First-principles data

brucite-type FeO₂H₂ by HSE06+D3 -> calculated least direct gap 3.06 eV, density 3.67 g/cm³; vs experiment: density 3.4 g/cm³ (hexagonal, 298 K)
InBi₂AgS₅ [No. 36] by HSE06 + spin-orbit coupling -> undoped conductivity over relaxation time (a, 900 K) 0.0014 ×10¹⁸ per Ω m s, undoped conductivity over relaxation time (b, 900 K) 0.00013 ×10¹⁸ per Ω m s, undoped conductivity over relaxation time (c, 900 K) 0.00020 ×10¹⁸ per Ω m s
Ce(111)/C(111) (diamond structure) interface by r²SCAN+rVV10 with HSE06 band edges -> electron barrier 3.82 eV
PdNb [No. 62] by LDA -> volume 16 Å³/atom
CrCs₂F₆ [No. 225] by HSE06 -> calculated band gap 3.3 eV
AgBi₂O₆P [No. 4], (101̄) facet, sites: 1 by the study of adsorption in the RPA (on RPBE's orbitals and r²SCAN+rVV10's structures) -> adsorption energy of CO in the RPA -0.59 eV
Ta₃AsP₆O₂₄ [No. 146] by r2SCAN -> distance to the next valence band 1.16 eV
cubic YOF [No. 216] by HSE06 -> electronic permittivity 3.18, refractive index 1.78, birefringence 0.000, reflectance below the gap 0.079, electronic polarisability 3.92 Å³ per formula unit; vs experiment: YOF (orthorhombic): refractive index 1.76 (at 589 nm)
C₃H₃BrN₂ [No. 14] by r²SCAN+rVV10 -> electron density of states mass 4.0 m_e, effective density of conduction states at 300 K 2e+20 per cm³, distance to the next conduction band 0.03 eV, hole mass 11 m_e, hole density of states mass 12 m_e, effective density of valence states at 300 K 1.1e+21 per cm³
TaBi₂NaO₆ [No. 146], -1.5% biaxial strain in the (10-10) plane by HSEsol -> calculated smallest direct gap 4.200 eV
Pt₄TiHf₂Sb₄ [No. 121], electrons in the conduction band by r²SCAN + spin-orbit coupling (remark: The undoped crystal's own electrons and holes change the coefficient by 10 μV/K or more up to 10¹⁸ per cm³ at 900 K, and the second set's often at heavier doping and lower temperature too. Those values hang on the gap, and on giving electrons and holes the same relaxation time. HSE06 gives these bands a gap of 1.19 eV) -> highest power factor over relaxation time (with a coefficient of at least 100 microvolt per K, 300 K) 2.9 ×10¹⁰ W/(m K² s)
CsTe₂O₆ [No. 166] by r2SCAN -> calculated least direct gap with spin-orbit coupling 0.97 eV; vs experiment: band gap 1.36 eV (powder, diffuse reflectance)
ZnCd₄Se₅ [No. 160], cadmium vacancy defect (Vac_Cd), site 3a at 0 0 0.2 by r²SCAN+rVV10 with HSE06 band edges -> unpaired electrons (charge -1) 1, unpaired electrons (charge -2) 0.00
Sb [Cmce] by r²SCAN+rVV10 -> states at the Fermi level per eV per atom of its element (Sb 5s) 0.012, states at the Fermi level per eV per atom of its element (Sb 5p) 0.071
HgMg₃Te₄ [No. 215], nitrogen-on-tellurium substitution (N_Te), in the growth that favours it most by r²SCAN+rVV10 with HSE06 band edges -> formation energy with Fermi level at valence band top (charge +3) 2.91 eV, formation energy with Fermi level at valence band top (charge +2) 3.18 eV, formation energy with Fermi level at valence band top (charge +1) 3.16 eV, formation energy with Fermi level at valence band top (charge 0) 3.32 eV, formation energy with Fermi level at valence band top (charge -1) 3.75 eV
BiAg₂LaO₂Se₂ [No. 99] by r2SCAN -> electron Frohlich coupling 1.30, electron polaron binding 30 meV, electron polaron mass 0.26 m_e, hole Frohlich coupling 3.25, hole polaron binding 77 meV, mean longitudinal polar phonon 23 meV
Sc3Fe2Si4 [C2/m] by r2SCAN -> states at the Fermi level per eV per atom of its element (Sc 3d) 0.48, states at the Fermi level per eV per atom of its element (Fe 3d) 0.71, states at the Fermi level per eV per atom of its element (Si 3p) 0.13
WAs2Te2 [P3m1] by G0W0@r²SCAN (with r²SCAN's spin-orbit coupling added) -> calculated least direct gap by G0W0 with spin-orbit coupling 0.98 eV, calculated excess of the least direct gap over the band gap by G0W0 with spin-orbit coupling 0.00 eV
Y2Ir2Sn [C2/c] by r²SCAN+rVV10 -> bulk modulus 124 GPa
V5Mo4Al [P4/mmm] by r2SCAN -> density 7.69 g/cm³
Nb₄O₅(100)/cubic ZnS(110) by r²SCAN+rVV10 (remark: this method failed a lab check: work of separation) -> work of separation 1.62 J/m²
In₄CaSr₂Ba [No. 166] by r2SCAN -> elastic constant (C11) 58.3 GPa, elastic constant (C12) 19.8 GPa, elastic constant (C13) 15.3 GPa, elastic constant (C33) 50.9 GPa, elastic constant (C44) 16.3 GPa, elastic constant (C14) -9.2 GPa
CsYCdSe3 [Cmcm], electrons by HSE06 + spin-orbit coupling -> Seebeck coefficient at 300 K (doping 1e+18 per cm³) -471 μV/K, Seebeck coefficient at 300 K (doping 1e+19 per cm³) -278 μV/K, Seebeck coefficient at 300 K (doping 1e+20 per cm³) -112 μV/K, Seebeck coefficient at 300 K (doping 1e+21 per cm³) -47 μV/K
Mg₄CuO₅ [No. 12] by r2SCAN -> volume 9 Å³/atom
Ca2AgGa3Al4 [P-4m2] by r2SCAN -> electrons per atom (filled shells, Al 3p) 2.3, band centre from the Fermi level (filled shells, Al 3p) -3.46 eV
Ru₂MgP [No. 63] by r²SCAN, quasi-harmonic to first order -> mean linear thermal expansion at 300 K by r2SCAN 8.6 10⁻⁶/K, mean linear thermal expansion from 300 to 1000 K by r2SCAN 9.6 10⁻⁶/K, mean Grüneisen parameter at 300 K by r2SCAN 1.50, thermal pressure coefficient at 300 K by r2SCAN 3.84 MPa/K
Ir3BSb [P-1] by r²SCAN+rVV10 -> energy of formation -0.1 eV/atom
Zn₆Se₂Te₃S [No. 5] by PBEsol -> volume 20 Å³/atom
BaFeS₂O₈ [No. 2], at 300 K by r²SCAN+U -> lattice thermal conductivity 1.6 W/(m K), isotopically pure lattice thermal conductivity 1.6 W/(m K), lattice thermal conductivity in 100 nm grains 1.4 W/(m K), lattice thermal diffusivity 0.81 mm²/s, isochoric heat capacity 2.03 MJ/(m³ K), heat capacity weighted anharmonic linewidth percent of frequency 4.1
GaCl₂Br [No. 12], at 1.5 GPa by r²SCAN+D3(BJ) -> calculated band gap 4.2 eV
Zn2Cr3O8 [P63mc] by r²SCAN+U -> electrons per atom (filled shells, Zn 3d) 9.9, band centre from the valence band top (filled shells, Zn 3d) -4.72 eV, electrons per atom (filled shells, Cr 3d) 3.9, band centre from the valence band top (filled shells, Cr 3d) -3.03 eV, electrons per atom (filled shells, O 2p) 5.0, band centre from the valence band top (filled shells, O 2p) -3.42 eV
NbTi₂Si [No. 63] by r2SCAN -> interband ε2 (0.5 eV) 68, interband ε2 (0.75 eV) 54, interband ε2 (1 eV) 33, interband ε2 (1.25 eV) 33, interband ε2 (1.5 eV) 29, interband ε2 (2 eV) 24